{"formula": "Sr3CoPtO6", "sg": "C2/c, monoclinic", "xc": "r²SCAN+U", "magnetisation [T]": 0.23}
{"formula": "Ca4ScMg5", "sg": "P4/mmm, tetragonal", "xc": "DFT (r2SCAN)", "magnetisation [T]": 0.010, "spin polarisation at Fermi level [%]": -1}
{"formula": "V6MnRu", "sg": "Amm2, orthorhombic", "xc": "DFT (r2SCAN)", "magnetisation [T]": 0.010, "spin polarisation at Fermi level [%]": -2}
{"formula": "K2ReS4", "sg": "P21/m", "xc": "r²SCAN+rVV10", "magnetisation [T]": 0.062, "spin polarisation at Fermi level [%]": 100}
{"formula": "Sc2MgCo5B2", "sg": "P4/mbm, tetragonal", "xc": "DFT (r2SCAN)", "magnetisation [T]": 0.024, "spin polarisation at Fermi level [%]": -6}
{"formula": "NiPS", "sg": "Pmn21, orthorhombic", "xc": "DFT (r2SCAN)", "magnetisation [T]": 0.15, "spin polarisation at Fermi level [%]": -9}
{"formula": "Y3Fe2CoNi6", "sg": "R-3m, rhombohedral", "xc": "DFT (r2SCAN)", "magnetisation [T]": 0.51}
{"formula": "CrMn6Co5", "sg": "Cmmm, orthorhombic", "xc": "DFT (r2SCAN)", "magnetisation [T]": 1.75, "spin polarisation at Fermi level [%]": 78}
{"formula": "Ce2AmBi3", "sg": "P-3m1", "xc": "r²SCAN+rVV10", "magnetisation [T]": 0.46, "spin polarisation at Fermi level [%]": 88}
{"formula": "FeCo6", "sg": "C2/m, monoclinic", "xc": "DFT (r2SCAN)", "magnetisation [T]": 2.15, "spin polarisation at Fermi level [%]": -69}
{"formula": "Ba2ZnTaO6", "sg": "Fm-3m, cubic", "xc": "DFT (r2SCAN)", "magnetisation [T]": 0.086, "spin polarisation at Fermi level [%]": -89}
{"formula": "Y2CoF8", "sg": "C2/m, monoclinic", "xc": "r²SCAN+U", "magnetisation [T]": 0.24}
{"formula": "Ce2AgS4", "sg": "Fdd2", "xc": "DFT (r2SCAN)", "magnetisation [T]": 0.071, "spin polarisation at Fermi level [%]": 99}
{"formula": "Sc3B4", "sg": "Immm, orthorhombic", "xc": "DFT (r2SCAN)", "magnetisation [T]": 0.12, "spin polarisation at Fermi level [%]": 42}
{"formula": "MnPdGe", "sg": "P-62m, hexagonal", "xc": "DFT (r2SCAN)", "magnetisation [T]": 0.92, "spin polarisation at Fermi level [%]": 1, "experiment": "net moment = 1.17 μB/atom (at 6 K)"}
{"formula": "Ti2V2O7", "sg": "P1, triclinic", "xc": "r²SCAN+U", "magnetisation [T]": 0.35}